Calculated properties

crystal & space group & functional & result & lab value \\
\hline
monoclinic Cl$_2$InO$_2$Tl & #13 & hybrid DFT (HSE06) & calculated least direct gap 2.68 eV & - \\
CsSrTaO4 & Cmcm & hybrid DFT (HSE06) & calculated least direct gap 4.43 eV; density 6.71 g/cm³; energy above competing phases 44 meV/atom & - \\
Na3Mn2SbO6 & C2/m & hybrid DFT (HSE06) & calculated least direct gap 2.69 eV & - \\
tetragonal Ba$_3$In$_2$O$_6$ & #139 & hybrid DFT (HSE06) & calculated least direct gap 2.84 eV & - \\
monoclinic Rb2KGe3Cl9 & #11 & hybrid DFT (HSE06) & calculated least direct gap 4.58 eV & - \\
BiTe2Br4 & P-1 & hybrid DFT (HSE06) & calculated least direct gap 1.42 eV & - \\
orthorhombic CClN & #59 & hybrid DFT (HSE06) & calculated least direct gap 7.22 eV & - \\
tetragonal CuGaI$_4$ & #82 & hybrid DFT (HSE06) & calculated least direct gap 3.04 eV & - \\
Rb2CaH4 & I4/mmm & DFT (r2SCAN) & calculated least direct gap 3.77 eV & - \\
orthorhombic CuKSe$_3$Zr & #63 & hybrid DFT (HSE06) & calculated least direct gap 1.01 eV & band gap 0.9 eV (powder, diffuse reflectance) \\
trigonal Al$_2$As$_2$MgS$_4$ & #164 & hybrid DFT (HSE06) & calculated least direct gap 2.31 eV & - \\
CaAl2Si2-type BaCd2As2 & P-3m1 & hybrid DFT (HSE06) & calculated least direct gap 0.98 eV & band gap 0.73 eV (powder, photoluminescence) \\
monoclinic Ag$_2$PS$_3$ & #12 & r²SCANh & calculated least direct gap 2.79 eV; density 4.10 g/cm³; energy above competing phases 42 meV/atom & - \\
triclinic ReTe$_2$ & #2 & hybrid DFT (HSE06) & calculated least direct gap 1.11 eV & - \\
monoclinic Hf$_4$O$_{13}$Ta$_2$ & #5 & hybrid DFT (HSE06) & calculated least direct gap 4.95 eV; density 10.58 g/cm³; energy above competing phases 23 meV/atom & - \\
tetragonal B$_2$C$_2$Ca & #140 & hybrid DFT (HSE06) & calculated least direct gap 1.67 eV; density 2.70 g/cm³; energy above competing phases -61 meV/atom & - \\